Compound & Space group & Case & Theory & Remark & Result & experiment \\
\hline
AsCuLiRb & P2₁/m, #11 & +3% biaxial strain in (001), no Poisson relaxation & evGW0@PBEsol & - & theoretical minimum vertical band gap 1.469 eV & - \\
Cu₂MgSeSnTe₃ & Cm, #8 & - & HSE06 & - & theoretical minimum vertical band gap 0.939 eV; hole effective mass mh* harmonically averaged over directions 0.257 m_0 & - \\
zircon-type LaO₄V & - & - & SCAN0 & - & theoretical minimum vertical band gap 5.625 eV & - \\
S & C2/c, #15 & under 3 GPa & LC-ωPBE & - & theoretical minimum vertical band gap 7.694 eV & - \\
AlAs₃Ga₂ & I-4m2, #119 & in the Ga₂AlP₃ lattice & MGGAC & - & theoretical minimum vertical band gap 2.265 eV & - \\
S₃Sb₄Se₂ & C2/c, #15 & - & LDA & doubtful: the gap is so narrow that the bands may be crossed or inverted & theoretical minimum vertical band gap 0.071 eV & - \\
ordered Cs₂AuP₀.₅As₀.₅ & Amm2, #38 & - & HSE06 & - & theoretical minimum vertical band gap 1.546 eV & - \\
ordered In₀.₅Al₀.₅P₀.₅Sb₀.₅ & R3m, #160 & uniaxial [1-100] strain of +2.4%, laterally clamped & PBEsol0 & - & theoretical minimum vertical band gap 0.619 eV & - \\
ordered Cs₀.₅Rb₀.₅IO₃ & Pm, #6 & in the CsKI₂O₆ lattice & DD-RSH-CAM & - & theoretical minimum vertical band gap 5.687 eV; median of the energy distribution of optical transitions 11.54 eV & - \\
BeCsP & P6₃/mmc, #194 & - & LMBJ & - & theoretical minimum vertical band gap 1.336 eV & - \\
AgLa₂LiO₂Se₂ & P-4m2, #115 & - & HSE06 & - & theoretical minimum vertical band gap 3.011 eV & - \\
Be₂Hg₂MgS₅ & I-4m2, #119 & - & B3LYP & - & theoretical minimum vertical band gap 2.706 eV & - \\
AsLi₂O₄Tl & I-42m, #121 & - & PBEsol & - & theoretical minimum vertical band gap 2.812 eV & - \\
AlB₂P₃ & P3m1, #156 & under 4 GPa & HSE06 & - & theoretical minimum vertical band gap 2.159 eV & - \\
Al₂As₄BIn & R3m, #160 & (11-20)-oriented surface, film thickness 3.9 Å & HSE06 & - & theoretical minimum vertical band gap 2.354 eV & - \\
C₄H₄GaI₃N₂ & P-1, #2 & under 2 GPa & r2SCAN+D3(BJ) & - & theoretical minimum vertical band gap 2.427 eV & - \\
orthorhombic Br₂Pb & - & - & evGW@r2SCAN & - & theoretical minimum vertical band gap 4.766 eV & band gap 4.1 eV (8 K, two-photon excitation spectroscopy) \\
GaNOZn & Pca2₁, #29 & uniaxially strained by +1.5% along [100] & mBJ & - & theoretical minimum vertical band gap 2.720 eV & - \\
2H-CSi & - & [1-100]–[11-20] shear strain: +4.5% & WC & - & theoretical minimum vertical band gap 3.713 eV & unstrained CSi (3C, F-43m): smallest direct gap 6.0 eV (298 K) \\
ordered In₀.₇₅Al₀.₂₅P₀.₅Sb₀.₅ & Pmm2, #25 & in the In₃AlP₂As₂ lattice & HSE12s & - & theoretical minimum vertical band gap 1.131 eV & - \\
HgK₂Se₄Si & I-42m, #121 & uniaxially strained by +2.4% along [001] & HSE06 & - & theoretical minimum vertical band gap 2.663 eV & - \\
AlBMn & C2/m, #12 & biaxial ε∥ = +2.4%, (001) plane & HSE06 & - & theoretical minimum vertical band gap 1.024 eV; strain-induced change in total energy 13.69 meV/atom; average in-plane normal stress (+ tensile, − compressive) 8.692 GPa & - \\
alpha-PbO2-type O₂Si & - & - & MGGAC & - & theoretical minimum vertical band gap 7.537 eV & O2Si (P42/mnm): optical gap 8.75 eV (single crystal, 290 K, optical absorption threshold) \\
p-chloranil (C₆Cl₄O₂) & - & - & DSH & - & theoretical minimum vertical band gap 4.420 eV & - \\